{"compound": "hexagonal Yb2Fe17", "method": "DFT-r2SCAN", "distance to the convex hull [meV/atom]": 58, "atomisation energy per atom [eV per atom]": 4.33, "DOS(E_F) [per eV per atom]": 0.87, "bare electronic specific heat coefficient γ [mJ/(mol K²)]": 39.1, "mass per unit volume [g/cm3]": 8.26, "ΔE_f with SOC [eV per atom]": 0.044, "expt.": "density = 8.508 g/cm³ (Th2Ni17 type, X-ray density)"}
{"compound": "BaCaMo4O8", "space_group": "Amm2", "system": "+3.6% uniaxial strain along [001], other dimensions held", "method": "PBEsol+DMFT", "linear specific heat coefficient γ [mJ/(mol K²)]": 16.11}
{"compound": "tetragonal Sc-Au-Zn compound Sc4AuZn3", "space_group": "No. 123", "method": "DFT-r2SCAN", "distance to the convex hull [meV/atom]": 4, "atomisation energy per atom [eV per atom]": 3.52, "DOS(E_F) [per eV per atom]": 0.69, "bare electronic specific heat coefficient γ [mJ/(mol K²)]": 13.04, "mass per unit volume [g/cm3]": 6.37, "ΔE_f with SOC [eV per atom]": -0.535}
{"compound": "monoclinic MgSnAsP", "space_group": "No. 9", "method": "r2SCAN+rVV10", "heat capacity C_v at 50 K [J/(mol K)]": 26.4, "heat capacity C_v at 100 K [J/(mol K)]": 53.6, "heat capacity C_v at 200 K [J/(mol K)]": 81.2, "heat capacity C_v at 298 K [J/(mol K)]": 90.4, "heat capacity C_v at 600 K [J/(mol K)]": 97.2, "heat capacity C_v at 1000 K [J/(mol K)]": 98.8}
{"compound": "SrMg2F6", "space_group": "P-31m", "method": "DFT-r2SCAN", "phonon entropy at 50 K [J/(mol K)]": 14.4, "phonon entropy at 100 K [J/(mol K)]": 53.1, "phonon entropy at 200 K [J/(mol K)]": 136.8, "phonon entropy at 298 K [J/(mol K)]": 206.1, "phonon entropy at 600 K [J/(mol K)]": 348.3, "phonon entropy at 1000 K [J/(mol K)]": 459.9}
{"compound": "tetragonal Ba-Au-Ga compound BaAu3Ga", "space_group": "No. 129", "method": "DFT-r2SCAN", "distance to the convex hull [meV/atom]": 0.0, "atomisation energy per atom [eV per atom]": 3.67, "DOS(E_F) [per eV per atom]": 0.23, "bare electronic specific heat coefficient γ [mJ/(mol K²)]": 2.70, "mass per unit volume [g/cm3]": 11.18, "ΔE_f with SOC [eV per atom]": -0.629}
{"compound": "LiRuS3", "space_group": "R-3", "method": "PBEsol+DMFT", "linear specific heat coefficient γ [mJ/(mol K²)]": 6.760}
{"compound": "hexagonal HfB2", "method": "DFT-r2SCAN", "distance to the convex hull [meV/atom]": 0.0, "atomisation energy per atom [eV per atom]": 7.32, "DOS(E_F) [per eV per atom]": 0.09, "bare electronic specific heat coefficient γ [mJ/(mol K²)]": 0.63, "mass per unit volume [g/cm3]": 11.21, "ΔE_f with SOC [eV per atom]": -1.070, "expt.": "cohesive energy = 494 kcal/mol (derived from formation enthalpy at 298 K), Sommerfeld coefficient = 0.999 mJ/(mol K²), density = 11.2 g/cm³ (ceramic, bulk density), formation enthalpy = -328.9 kJ/mol, or -1.136 eV/atom (hexagonal, 298 K)"}
{"compound": "cubic titanium gold antimonide Ti6AuSb", "space_group": "No. 200", "method": "DFT-r2SCAN", "distance to the convex hull [meV/atom]": 1, "atomisation energy per atom [eV per atom]": 4.67, "DOS(E_F) [per eV per atom]": 0.71, "bare electronic specific heat coefficient γ [mJ/(mol K²)]": 13.28, "mass per unit volume [g/cm3]": 7.40, "ΔE_f with SOC [eV per atom]": -0.431}
{"compound": "Pd5In", "space_group": "C2/m", "method": "DFT-r2SCAN", "distance to the convex hull [meV/atom]": 4, "atomisation energy per atom [eV per atom]": 4.16, "DOS(E_F) [per eV per atom]": 0.69, "bare electronic specific heat coefficient γ [mJ/(mol K²)]": 9.78, "mass per unit volume [g/cm3]": 11.48}
{"compound": "orthorhombic titanium manganese germanide Ti4Mn2Ge5", "space_group": "No. 72", "method": "DFT-r2SCAN", "distance to the convex hull [meV/atom]": 16, "atomisation energy per atom [eV per atom]": 4.60, "DOS(E_F) [per eV per atom]": 0.50, "bare electronic specific heat coefficient γ [mJ/(mol K²)]": 13.1, "mass per unit volume [g/cm3]": 6.64}
{"compound": "orthorhombic Ni-Cu-Ga compound Ni2CuGa", "space_group": "No. 59", "method": "DFT-r2SCAN", "distance to the convex hull [meV/atom]": 15, "atomisation energy per atom [eV per atom]": 4.26, "DOS(E_F) [per eV per atom]": 0.42, "bare electronic specific heat coefficient γ [mJ/(mol K²)]": 3.96, "mass per unit volume [g/cm3]": 9.19}
{"compound": "orthorhombic Li4SrCaSi2O8", "space_group": "No. 57", "method": "DFT-r2SCAN", "heat capacity C_v at 50 K [J/(mol K)]": 27, "heat capacity C_v at 100 K [J/(mol K)]": 91, "heat capacity C_v at 200 K [J/(mol K)]": 205, "heat capacity C_v at 298 K [J/(mol K)]": 274, "heat capacity C_v at 600 K [J/(mol K)]": 357, "heat capacity C_v at 1000 K [J/(mol K)]": 382}
{"compound": "orthorhombic bismuth copper oxide BiCuO4", "space_group": "No. 65", "method": "PBEsol+DMFT", "linear specific heat coefficient γ [mJ/(mol K²)]": 9.228}
{"compound": "orthorhombic Cu-Zn-Ga compound CuZn3Ga", "space_group": "No. 63", "method": "DFT-r2SCAN", "distance to the convex hull [meV/atom]": 50, "atomisation energy per atom [eV per atom]": 2.25, "DOS(E_F) [per eV per atom]": 0.20, "bare electronic specific heat coefficient γ [mJ/(mol K²)]": 2.40, "mass per unit volume [g/cm3]": 7.64}
{"compound": "cubic bismuth iridium oxide Bi4Ir6O19", "space_group": "No. 197", "method": "DFT-r2SCAN", "phonon entropy at 50 K [J/(mol K)]": 99, "phonon entropy at 100 K [J/(mol K)]": 229, "phonon entropy at 200 K [J/(mol K)]": 476, "phonon entropy at 298 K [J/(mol K)]": 679, "phonon entropy at 600 K [J/(mol K)]": 1116, "phonon entropy at 1000 K [J/(mol K)]": 1467}
{"compound": "tetragonal iron nickel zinc carbide Fe2NiZnC", "space_group": "No. 123", "method": "PBEsol+DMFT", "linear specific heat coefficient γ [mJ/(mol K²)]": 69.85}
{"compound": "cubic Ta-W compound TaW", "space_group": "No. 227", "method": "DFT-r2SCAN", "wavenumber of the lowest-lying optical phonon at the Brillouin zone centre (negative if imaginary) [cm-1]": 164.5, "linear CTE α_avg (300 K) [10⁻⁶/K]": 5.292, "mean Gruneisen parameter ⟨γ⟩ (300 K)": 1.714, "C_p(300 K) [J/(mol K)]": 49.10, "entropy (298.15 K) [J/(mol K)]": 70.30}
{"compound": "Ba6Ir2Au", "space_group": "P-31m", "method": "DFT-r2SCAN", "distance to the convex hull [meV/atom]": 29, "atomisation energy per atom [eV per atom]": 3.66, "DOS(E_F) [per eV per atom]": 0.56, "bare electronic specific heat coefficient γ [mJ/(mol K²)]": 11.97, "mass per unit volume [g/cm3]": 5.93, "ΔE_f with SOC [eV per atom]": -0.298}
{"compound": "hexagonal manganese germanide MnGe", "space_group": "No. 194", "method": "DFT-r2SCAN", "distance to the convex hull [meV/atom]": 30, "atomisation energy per atom [eV per atom]": 3.68, "DOS(E_F) [per eV per atom]": 0.27, "bare electronic specific heat coefficient γ [mJ/(mol K²)]": 1.26, "mass per unit volume [g/cm3]": 6.50, "expt.": "MnGe (P213): Sommerfeld coefficient = 16 mJ/(mol K²)"}
{"compound": "orthorhombic Ca-Ta-Ni compound CaTaNi10", "space_group": "No. 47", "method": "DFT-r2SCAN", "distance to the convex hull [meV/atom]": 103, "atomisation energy per atom [eV per atom]": 4.76, "DOS(E_F) [per eV per atom]": 0.76, "bare electronic specific heat coefficient γ [mJ/(mol K²)]": 21.6, "mass per unit volume [g/cm3]": 8.85, "ΔE_f with SOC [eV per atom]": -0.050}
{"compound": "orthorhombic Ca-Ni-Zn compound Ca3NiZn2", "space_group": "No. 62", "method": "DFT-r2SCAN", "distance to the convex hull [meV/atom]": 0.0, "atomisation energy per atom [eV per atom]": 2.52, "DOS(E_F) [per eV per atom]": 0.68, "bare electronic specific heat coefficient γ [mJ/(mol K²)]": 9.66, "mass per unit volume [g/cm3]": 3.42}
{"compound": "CuAg6Au12", "space_group": "R-3", "method": "DFT-r2SCAN", "distance to the convex hull [meV/atom]": 33, "atomisation energy per atom [eV per atom]": 3.31, "DOS(E_F) [per eV per atom]": 0.28, "bare electronic specific heat coefficient γ [mJ/(mol K²)]": 12.3, "mass per unit volume [g/cm3]": 15.67, "ΔE_f with SOC [eV per atom]": -0.033}
{"compound": "orthorhombic platinum copper germanide Pt2CuGe", "space_group": "No. 63", "method": "DFT-r2SCAN", "distance to the convex hull [meV/atom]": 0.0, "atomisation energy per atom [eV per atom]": 5.13, "DOS(E_F) [per eV per atom]": 0.30, "bare electronic specific heat coefficient γ [mJ/(mol K²)]": 2.88, "mass per unit volume [g/cm3]": 14.42, "ΔE_f with SOC [eV per atom]": -0.320}
{"compound": "tetragonal La-Au-Zn-Ga compound La2Au3Zn4Ga", "space_group": "No. 115", "method": "DFT-r2SCAN", "distance to the convex hull [meV/atom]": 20, "atomisation energy per atom [eV per atom]": 3.28, "DOS(E_F) [per eV per atom]": 0.61, "bare electronic specific heat coefficient γ [mJ/(mol K²)]": 14.4, "mass per unit volume [g/cm3]": 9.75, "ΔE_f with SOC [eV per atom]": -0.616}
{"compound": "cubic yttrium silver germanide YAgGe", "space_group": "No. 216", "method": "DFT-r2SCAN", "heat capacity C_v at 50 K [J/(mol K)]": 27.9, "heat capacity C_v at 100 K [J/(mol K)]": 54.6, "heat capacity C_v at 200 K [J/(mol K)]": 68.7, "heat capacity C_v at 298 K [J/(mol K)]": 72.0, "heat capacity C_v at 600 K [J/(mol K)]": 74.1, "heat capacity C_v at 1000 K [J/(mol K)]": 74.7}
{"compound": "orthorhombic manganese iron boride MnFe2B4", "space_group": "No. 71", "method": "r2SCAN, harmonic, at constant volume", "molar heat capacity at constant volume at 298 K (harmonic, r²SCAN) [J/(mol K)]": 119.0}
{"compound": "cubic Pd-Cd compound Pd3Cd", "space_group": "No. 221", "method": "PBEsol+DMFT", "linear specific heat coefficient γ [mJ/(mol K²)]": 6.552}
{"compound": "tetragonal Ti-Rh-Au compound Ti3Rh4Au", "space_group": "No. 123", "method": "DFT-r2SCAN", "distance to the convex hull [meV/atom]": 59, "atomisation energy per atom [eV per atom]": 5.62, "DOS(E_F) [per eV per atom]": 0.51, "bare electronic specific heat coefficient γ [mJ/(mol K²)]": 9.52, "mass per unit volume [g/cm3]": 10.47, "ΔE_f with SOC [eV per atom]": -0.719}
{"compound": "amorphous Si0.61Li0.25B0.14O1.555", "method": "r2SCAN+rVV10", "remark": "a learned potential made the glass", "vibrational entropy (300 K) [k_B per atom]": 1.72, "E_ZPE [meV/atom]": 103}
{"compound": "orthorhombic Y-Mn-Al compound YMnAl", "space_group": "No. 62", "method": "DFT-r2SCAN", "distance to the convex hull [meV/atom]": 48, "atomisation energy per atom [eV per atom]": 3.98, "DOS(E_F) [per eV per atom]": 0.33, "bare electronic specific heat coefficient γ [mJ/(mol K²)]": 2.34, "mass per unit volume [g/cm3]": 4.43}
{"compound": "cubic Ti-Ta-Fe-Co compound TiTaFeCo", "space_group": "No. 216", "method": "PBEsol+DMFT", "linear specific heat coefficient γ [mJ/(mol K²)]": 25.888}